Simulation summary

Formula & Symmetry & System & Functional & Remark & Result & experimental value \\
\hline
hexagonal Dy$_{3}$CuGeS$_{7}$ & P6$_{3}$ & - & r²SCAN & - & formation energy -1.68 eV/atom & - \\
GaBiS$_{3}$ & Ama2, no. 40 & holes & HSE06 with spin–orbit coupling & - & Seebeck coefficient (1e+18 cm⁻³ doping, 600 K) 707 μV/K; Seebeck coefficient (1e+19 cm⁻³ doping, 600 K) 509 μV/K; Seebeck coefficient (1e+20 cm⁻³ doping, 600 K) 313 μV/K; Seebeck coefficient (1e+21 cm⁻³ doping, 600 K) 128 μV/K & - \\
SnPdRhSrSb & P4/nmm, no. 129 & - & r²SCAN & - & mean Bader basin volume V$_{Bader}$ of Sr 19.0 Å^3; mean Bader basin volume V$_{Bader}$ of Rh 21.4 Å^3; mean Bader basin volume V$_{Bader}$ of Pd 24.1 Å^3; mean Bader basin volume V$_{Bader}$ of Sn 23.4 Å^3; mean Bader basin volume V$_{Bader}$ of Sb 24.6 Å^3 & - \\
3C-silicon carbide & - & - & r²SCAN & - & longitudinal piezoelectric e constant maximised over direction 0.11 C m⁻²; longitudinal d$_{max}$ 0.2 pC/N; maximum piezoelectric strain constant in shear 0.4 pC/N; hydrostatic d coefficient magnitude 0.0 pC/N; effective g$_{33}$ along the optimum direction 2.4 mV m/N; square of the maximum thickness-mode electromechanical coupling factor 0.0 % & - \\
AcAg2F6 & C2/m & - & r²SCAN & - & average Bader charge of Ag 1.01 e; average Bader charge of Ac 2.53 e; average Bader charge of F -0.76 e & - \\
RbTaOI3Br & P1 & - & HSE06+D3(BJ) & - & theoretical VBM–CBM gap 1.78 eV & - \\
perovskite-type Rh$_{3}$YB & - & - & r²SCAN & - & 4d orbital population per Y atom (occupied states) 1.9; occupied Y 4d band center relative to the Fermi level -2.61 eV; 4d orbital population per Rh atom (occupied states) 8.3; occupied Rh 4d band center relative to the Fermi level -2.55 eV; 2p orbital population per B atom (occupied states) 2.4; occupied B 2p band center relative to the Fermi level -4.32 eV & - \\
Sr$_{2}$Nb$_{2}$O$_{7}$(010) on LaTaO$_{4}$(100) & - & - & r²SCAN+rVV10 & - & work of separation 1.53 J/m²; shortest interatomic distance across the interface 2.37 Å; interfacial dipole -1.14 eV & - \\
AlCuFrF$_{6}$ & Imma, no. 74 & - & r²SCAN & - & effective mass of electrons 21.00 m_0 & - \\
SnCs$_{2}$F$_{4}$ & Pmmn, no. 59 & - & HSE & - & theoretical VBM–CBM gap 4.68 eV & - \\
α-quartz germanium dioxide & P3$_{1}$21, no. 152 & O monovacancy adjacent to a N atom occupying an O lattice site (V$_\text{O}$–N$_\text{O}$) & HSE & N_O–v_O(+1) has rearranged away from the named sites & net spin magnetic moment m$_{s}$ at defect charge +1 0 Bohr magnetons & - \\
Bi$_{2}$Mn$_{2}$Ca & I4/mmm, no. 139 & under 0.5 GPa pressure & SOGGA & - & average DOS within approximately ±0.2 eV of the Fermi level 0.305 states/eV per atom; maximum site-projected spin moment 3.553 Bohr magnetons & Bi2Mn2Ca (P-3m1): ordered moment = 3.85 μB (for Mn, at 5 K, by neutron diffraction, on a powder) \\
amorphous Co71P21Mo8 & - & - & r²SCAN & a learned potential made the glass & mass per unit volume 8.286 g/cm3; average coordination number 12.04; mean bond length 2.506 Å; formation energy per atom -0.102 eV/atom & - \\
Cu$_{2}$RhSc$_{3}$ & P$\bar{3}$m1, no. 164 & - & r²SCAN & - & mean Bader basin volume V$_{Bader}$ of Sc 11.1 Å^3; mean Bader basin volume V$_{Bader}$ of Rh 26.4 Å^3; mean Bader basin volume V$_{Bader}$ of Cu 20.7 Å^3 & - \\
Zn$_{2}$AgSc & Fm$\bar{3}$m, no. 225 & - & rSCAN & - & V/N 16.4 Å^3/atom & - \\
RuTa$_{3}$ & P4/mmm, no. 123 & - & PBEsol+DMFT & - & max. long-lived d moment (PM state) 0.051 Bohr magnetons; maximum instantaneous local moment of a d shell 1.505 Bohr magnetons; quasiparticle mass enhancement 1/Z 1.035 & - \\